First-principles data

compound	space group	case	observed	functional	result
Ni₁₁Ge₂Se₄	P4mm	-	-	r²SCAN+rVV10	enthalpy of formation -0.3 eV per atom
FeNi	Pnma	-	-	r2SCAN meta-GGA	closest Fe–Ni contact distance 2.42 angstrom
RbH₂SeI	Pmma	-	-	r²SCAN+rVV10	enthalpy of formation -0.7 eV per atom
GdBiO3	Cm	-	GdBiO3 (fluorite-type cubic, Fm-3m): band gap 2.25 eV (powder, UV-Vis diffuse reflectance)	HSE06 hybrid DFT	theoretical smallest valence-to-conduction band separation at the same k-point 4.25 eV; bandgap calculated with spin–orbit coupling (SOC) 3.95 eV
cinnabar-type mercury oxide	-	hole carriers	-	PBEsol on HSE06 bands + SOC	m*_cond ∥ a at T = 300 K 2.0 m_0; conductivity effective mass along the c axis at 300 K 1.4 m_0
KDyO₂	R3̄m	-	-	r2SCAN meta-GGA	energy separation ΔE to the next valence band 0.00 eV
C4H6O4Zn	P21/c	-	-	r²SCAN+rVV10	mean Bader basin volume V_Bader of Zn 10.6 Å^3; mean Bader basin volume V_Bader of H 6.6 Å^3; mean Bader basin volume V_Bader of C 7.9 Å^3; mean Bader basin volume V_Bader of O 16.3 Å^3
Ni2Si	P4/nmm	-	Ni2Si (Pnma): plasma energy 2.4 eV (optical)	r2SCAN meta-GGA	ħω_p (intraband, unscreened) 3.34 eV; lowest principal unscreened plasma frequency 3.05 eV; lowest plasmon frequency 19.10 eV; −ε1/ε2 at 633 nm 0.05; solar absorptance of an opaque sample 42 %; light transmittance τv of a 10 nm layer 24 %